Calculated properties

Q: What does r²SCAN+rVV10 give for tetragonal NbRu(101) on a cubic aluminum phosphide (110) substrate (remark: this method failed a lab check: work of separation)?
A: The work of separation W_sep is 2.80 J m-2.

Task: estimate the r2SCAN result for AlLa2Zn2 (C2/m, monoclinic).
Answer: ε2 at 0.5 eV excluding the intraband (Drude) term 75, ε2 at 0.75 eV excluding the intraband (Drude) term 56, ε2 at 1 eV excluding the intraband (Drude) term 40, ε2 at 1.25 eV excluding the intraband (Drude) term 31, ε2 at 1.5 eV excluding the intraband (Drude) term 27 and ε2 at 2 eV excluding the intraband (Drude) term 23

Task: estimate the DD-RSH-CAM result for As_{Al} in B3 AlAs.
Answer: photoluminescence linewidth at 300 K for recombination of a valence-band hole with the defect in charge state 0 0.26 eV

Q: What does r2SCAN give for Li2O (Fm-3m, cubic) (uniaxial strain ε = +1.5% along [001]) (remark: without LO-TO splitting)?
A: The highest Γ-point phonon frequency is 547 cm-1.
Measurements on unstrained Li2O (antifluorite, Fm-3m) find a highest zone-centre phonon of 520 cm⁻¹ (powder, Raman spectroscopy).

Task: estimate the r2SCAN result for Li7O6Ta (R3, rhombohedral).
Answer: volume 9.1 Å³/atom

Q: What does r2SCAN give for Au5Cu2Pd4 (C2/m, monoclinic)?
A: The ρλ along the worst axis is 14.8 ×10⁻¹⁶ Ω m².

Q: What does r2SCAN give for PbSnO2F4 (P-1)?
A: The formation energy per atom is -1.98 eV per atom.

Q: What does r2SCAN give for Ca5FO12V3 (P-1, triclinic) (300 K)?
A: The wavenumber below which vibrational modes carry 50% of the heat current is 78 cm-1 and the wavenumber below which vibrational modes carry 90% of the heat current is 308 cm-1.

Task: estimate the r²SCAN with spin–orbit coupling result for mobile holes (h⁺) in AuRbTe (Pmma, orthorhombic) (remark: The undoped crystal's own electrons and holes change the coefficient by 10 μV/K or more up to 10¹⁸ per cm³ at 900 K, and the second set's often at heavier doping and lower temperature too. Those values hang on the gap, and on giving electrons and holes the same relaxation time. r2SCAN usually makes a gap too narrow. HSE06 gives these bands a gap of 1.40 eV).
Answer: Seebeck coefficient α for a doping density of 1e+18/cm³ at 300 K 539 μV K⁻¹, Seebeck coefficient α for a doping density of 1e+19/cm³ at 300 K 343 μV K⁻¹, Seebeck coefficient α for a doping density of 1e+20/cm³ at 300 K 164 μV K⁻¹ and Seebeck coefficient α for a doping density of 1e+21/cm³ at 300 K 28 μV K⁻¹

Task: estimate the r2SCAN result for Bi2O5Sn (Pnma, orthorhombic).
Answer: computed minimum vertical band gap in the presence of SOC 2.11 eV

Task: estimate the r2SCAN result for CoFe2Pt (I4/mmm, tetragonal).
Answer: computed band gap with SOC 0.00 eV

Task: estimate the RS-DDH result for Ca_{Mg} in AsMgPSn (I212121, orthorhombic) (1 in every 10 substituted).
Answer: computed maximum gap around the Fermi energy 1.569 eV and computed occupied-unoccupied gap 1.569 eV

Task: estimate the r2SCAN result for silicon(001) with an α-FeSi2 overlayer, with Ba segregation.
Answer: interfacial energy γ 0.72 J m-2

Q: What does r2SCAN give for InMgSn6 (P4/mmm, tetragonal)?
A: The bare intraband plasma frequency ħω_p is 7.81 eV, the minimum unscreened plasma energy over polarizations is 7.69 eV, the lowest plasmon frequency is 12.95 eV, the LSPR quality factor −ε′/ε″ (λ = 633 nm) is 1.6, the solar absorptivity of the opaque material is 13 % and the daylight transmission at 10 nm thickness is 11 %.

Task: estimate the r²SCAN+D3(BJ) result for BrH3Si (Cmc21, orthorhombic) (at 4 gigapascals).
Answer: lowest ω_opt(Γ) (< 0 if imaginary) 55.14 cm-1

Task: estimate the r²SCAN+U result for IrNiO6Sr (P312, trigonal).
Answer: mean atoms-in-molecules (AIM) basin volume for Sr 17.5 Å3, mean atoms-in-molecules (AIM) basin volume for Ni 6.6 Å3, mean atoms-in-molecules (AIM) basin volume for Ir 10.8 Å3 and mean atoms-in-molecules (AIM) basin volume for O 13.8 Å3

Q: What does r²SCAN+rVV10 give for AsGaSSi (P3m1, trigonal)?
A: The electron DOS effective mass is 1.4 mₑ, the effective density of states at the conduction band edge at 300 K is 4.1e+19 per cm³, the splitting between the lowest and second-lowest conduction bands is 0.40 eV, the mh* is 0.43 mₑ, the hole density-of-states effective mass is 0.89 mₑ and the NV (300 K) is 2.1e+19 per cm³.

Task: estimate the r2SCAN result for AuCoZn5 (P4/mmm, tetragonal).
Answer: B0 107 GPa

Task: estimate the r2SCAN result for CoPdP (P4/nmm).
Answer: mean Bader charge on cobalt atoms 0.17 e, mean Bader charge on palladium atoms 0.06 e and mean Bader charge on phosphorus atoms -0.22 e

Task: estimate the r2SCAN result for La5SiZn2 (I4/mcm, tetragonal).
Answer: Zn-site Vzz 1.85 ×10²¹ V/m², asymmetry parameter of the electric field gradient at Zn 0.12, magnitude of e²qQ/h at the Zn site 5.45 MHz, highest pure quadrupole resonance frequency of zinc 1.63 MHz, Si-site Vzz -3.02 ×10²¹ V/m² and asymmetry parameter of the electric field gradient at Si 0.00

Task: estimate the r2SCAN result for BaAuSeF (Cmme).
Answer: √⟨u²⟩ per Cartesian component for Ba at 0 K 0.040 angstrom, √⟨u²⟩ per Cartesian component for Au at 0 K 0.043 angstrom, √⟨u²⟩ per Cartesian component for Se at 0 K 0.045 angstrom and √⟨u²⟩ per Cartesian component for F at 0 K 0.067 angstrom

Q: What does linear response in r²SCAN give for COZr2 (I41/amd, tetragonal)?
A: The electron-phonon mass enhancement parameter λ is 0.66.

Task: estimate the r2SCAN result for CoSbSc (P-62m, hexagonal).
Answer: shear modulus G 53.0 GPa, elastic modulus 136 GPa, Poisson ratio (ν) 0.28, density ρ 6.97 g/cc, bulk modulus 104 GPa and universal anisotropy factor AU 0.27

Task: estimate the r2SCAN result for HfN4Ti3 (Cmmm, orthorhombic).
Answer: Drude plasma frequency calculated with r2SCAN 6.96 eV, line resistivity at 8 nm linewidth and 300 K (square cross-section, r2SCAN) 27.2 μΩ-cm, electrical resistivity due to phonon scattering at 77 K, calculated with Ziman's formula and the r2SCAN functional 2.24 μΩ-cm, Drude relaxation time at 300 K (r2SCAN) 4.4 fs, temperature coefficient of resistivity (TCR) due to electron-phonon scattering at 300 K, calculated with r2SCAN 0.417 % per K and maximum-to-minimum directional resistivity ratio from the r²SCAN functional 1.11

Q: What does r²SCAN+rVV10 give for NaO8RhS2 (C2/m, monoclinic)?
A: The density ρ is 3.74 g/cc, the energy relative to the most stable decomposition products is -18 meV/atom and the E_coh per atom is 4.49 eV per atom.

Q: What does r2SCAN give for Cu3Se3Sr (P63/m, hexagonal)?
A: The volume is 22.9 Å³/atom.

Task: estimate the r2SCAN result for InAl (P21/m).
Answer: spectral extent of optical hyperbolicity 0.00 eV and avg. Im ε_inter for λ from 800 to 2500 nm 70

Q: What does r²SCAN with HSE06 band edges give for Vac_{O} in C2CaO6Sr (Pmc21, orthorhombic) (crystallographic site 2b, atomic coordinates (0.5, 0.15, 0.88))?
A: The luminescence band width at 300 K for capture of an electron by the defect with charge +1 is 1.02 eV.

Task: estimate the r2SCAN result for BNiRh2 (Pnma, orthorhombic).
Answer: total magnetic moment per atom 0.46 Bohr magnetons per atom

Task: estimate the PBE+D3 result for pyrochlore La2Hf2O7 (Fd-3m) (remark: the highest polar mode's).
Answer: Γ-point TO mode frequency 487 cm-1

Q: What does WC give for GeO5Sc2 (C2/c, monoclinic) (uniaxial strain ε = +1% along [010])?
A: The effective mass of electrons is 0.95 mₑ.

Q: What does r2SCAN give for GeHLiSr2 (P21/m, monoclinic)?
A: The ΔE(VB1–VB2) is 0.08 eV.